When amorphous Hf0.76Zr0.17Y0.07O0.84N0.75 is calculated with r2SCAN+rVV10 (remark: a learned potential made the glass; this method failed its lab check; its conductivities tend to be low), the κAF(100 K) is 0.411 W/(m·K), the κAF(150 K) is 0.558 W/(m·K), the κAF(200 K) is 0.671 W/(m·K), the κAF(250 K) is 0.755 W/(m·K), the κAF(400 K) is 0.891 W/(m·K) and the κAF(500 K) is 0.933 W/(m·K). We ran r2SCAN meta-GGA on orthorhombic Pd2PtCo5 [Cmmm] and found that its net spin moment is 1.38 μB/atom. We ran DFT (PBEsol) on hexagonal ScGa2 [P6/mmm] (remark: doubtful) and found that its volume is 17.2 Å³/atom. Experiment gives ScGa2 (Imma) a volume of 18.06 Å³/atom (diffraction). We ran r2SCAN meta-GGA on rhombohedral CaCuF6 [R-3m] and found that its Drude plasma energy ħΩ_p is 2.00 eV, its Fermi velocity vF (rms) is 2.87 ×10⁵ m/s, its product of resistivity and mean free path is 35.8 ×10⁻¹⁶ Ω m², its minimum plasma energy ħω_p is 1.69 eV, its largest principal plasma frequency is 2.51 eV and its ρ × λ (best axis) is 24.2 ×10⁻¹⁶ Ω m². We ran r2SCAN meta-GGA on the (010) surface of Ba3IrO6 [C2/m] (9.0 Å film) (remark: not the ground state; doubtful: the cells may differ in a second way, such as a distortion that only some of them made, so their differences needn't come from the stated change) and found that its film thickness measured between the outermost atomic centers is 8.460 Å. When a random solid solution of Al0.75Fe0.25Pt3 [Pm-3m] is calculated with r2SCAN meta-GGA, the energy of mixing is 1.8 meV atom⁻¹, the interaction parameter Ω is 0.037 eV per shared site, the density is 17.49 g cm⁻³ and the volume in excess of the Vegard's law prediction is 0.1 %. When orthorhombic HfSnS3 [Pnma] is calculated with HSE06+SOC, the thermopower S (undoped, T = 900 K) is -181 μV K⁻¹. We ran r2SCAN meta-GGA on Dy2O2S [P-3m1] and found that its electron mass m* in the basal (ab) plane is 0.61 mₑ and its c-axis electron effective mass is 0.82 mₑ. When Mg3Rh2Sn2 [R-3m] is calculated with r2SCAN meta-GGA, the ρλ along the worst axis is 75.8 ×10⁻¹⁶ Ω m². When C12H36AgBiI12N4 [P-1] is calculated with r2SCAN+rVV10, the elastic constant C11 is 23.8 GPa, the elastic constant C12 is 8.5 GPa, the elastic constant C13 is 6.9 GPa, the elastic constant C22 is 20.9 GPa, the elastic constant C23 is 13.5 GPa and the elastic constant C33 is 21.2 GPa. We ran r2SCAN meta-GGA on cubic SrPtBi [F-43m] and found that its optical transmission window width above the lowest-energy plasmon is 0.00 eV, its hyperbolic window width ΔE is 0.00 eV, its chroma √(a*² + b*²) is 13, its L* colour parameter is 70, its CIELAB a* is -4 and its yellowness (b*) is -12. We ran HSE06 hybrid DFT on rhombohedral Sr3Ca3TiS8 [R-3m] and found that its computed bandgap is 2.56 eV.